Rb4TlI5 [Immm] / r2SCAN+rVV10 / volume per atom: 47 Å³/atom
SrIr3B2 [P6/mmm] / OFR2 / volume per atom: 14 Å³/atom
AlZn4Sc5 [P4/mmm] / HSE12s / volume per atom: 19 Å³/atom
TaTlSe3 [Pnma] / hybrid DFT (HSE06) / volume per atom: 27 Å³/atom
IrZn2Al [I4/mmm] / DFT (r2SCAN) / volume per atom: 14 Å³/atom
MoTa2 [P4/mmm] / r2SCAN+SOC / volume per atom: 17 Å³/atom
RhBiSbO6 [P-31c] / DFT (r2SCAN) / volume per atom: 13 Å³/atom
L21 AlZrCo2 / DFT (r2SCAN) / volume per atom: 14 Å³/atom
TaSeO5 [P1] / DFT (r2SCAN) / volume per atom: 15 Å³/atom
alpha-Bi2SeO5 [Aem2], +0.8% [001] uniaxial strain / MACE-MPA-0+D3(BJ) (machine-learned potential) / volume per atom: 16 Å³/atom [expt.: unstrained Bi2SeO5 (Aem2): volume = 15.91 Å³/atom (293 K, diffraction)]
NaGeSb [R3m] / MS1 / volume per atom: 28 Å³/atom
RuCo3Y2P4 [C222] / hybrid DFT (HSE06) / volume per atom: 14 Å³/atom
HgK3O [P21/m] / DFT (r2SCAN) / volume per atom: 29 Å³/atom
Ta2WN3 [P-62c] / hybrid DFT (HSE06) / volume per atom: 11 Å³/atom
NpTl2KBr8 [C2/m] / r2SCAN+rVV10 / volume per atom: 37 Å³/atom
Co2TiZr [Fm-3m] / N12 / volume per atom: 14 Å³/atom
Co2PtNi3 [P3m1], -2.4% biaxial strain in the (0001) plane / MACE-MPA-0 (machine-learned potential) / volume per atom: 12 Å³/atom
Zn10Pd9 [Immm] / DFT (r2SCAN) / volume per atom: 14 Å³/atom
Ir2SiO6 [P21] / DFT (r2SCAN) / volume per atom: 11 Å³/atom
AuNaRbH3 [P63/mmc] / DFT (r2SCAN) / volume per atom: 18 Å³/atom
V2Co [I4/mcm] / LAK / volume per atom: 13 Å³/atom
Al3GaAsP3 [P3m1] / DFT (r2SCAN) / volume per atom: 21 Å³/atom
Pu2ICl3 [C2/m] / r2SCAN+rVV10 / volume per atom: 34 Å³/atom
Ir4MnLu2As3 [P-4m2] / DFT (r2SCAN) (remark: not the ground state; doubtful) / volume per atom: 17 Å³/atom